{"formula": "Sc3TeI7", "sg": "P3m1", "xc": "DD-r2SCANH with spin-orbit coupling", "calculated E_gap [eV]": 2.63}
{"formula": "Ba3AlP3", "sg": "Cmce", "xc": "HSE06", "calculated E_gap [eV]": 1.32}
{"formula": "Cu2ZnGeS3Te", "sg": "Cm", "xc": "HSE06", "calculated E_gap [eV]": 1.22}
{"formula": "LiCrSnF6", "sg": "P312", "xc": "r2SCAN+U", "calculated E_gap [eV]": 3.02}
{"formula": "Ca2MnTiO6", "sg": "P2_1/c", "xc": "r2SCAN+U", "calculated E_gap [eV]": 2.12}
{"formula": "Ni5SbTe2", "sg": "I4/mmm", "xc": "HSE06", "calculated E_gap [eV]": 0.00}
{"formula": "Sc6CrRh5", "sg": "Immm", "xc": "r2SCAN", "calculated E_gap [eV]": 0.00}
{"formula": "HfH2Po", "sg": "R3m", "xc": "HSE06", "calculated E_gap [eV]": 0.55}
{"formula": "YMn2Al2C", "sg": "P4/mmm", "xc": "r2SCAN", "calculated E_gap [eV]": 0.00}
{"formula": "KBC4O8", "sg": "Cmcm", "xc": "r2SCAN", "calculated E_gap [eV]": 4.00}
{"formula": "ZrTe5", "sg": "Cmcm", "measured": "band gap = 0.01 eV (orthorhombic Cmcm, single crystal, 2 K, magneto-optical transmission)", "xc": "r2SCAN+rVV10", "calculated E_gap [eV]": 0.00}
{"formula": "Mg2CdZnTe4", "sg": "Pmm2", "case": "+3.38% shear strain between [010] and [100]", "xc": "GW (G0W0 from HSE06)", "calculated E_gap [eV]": 2.84}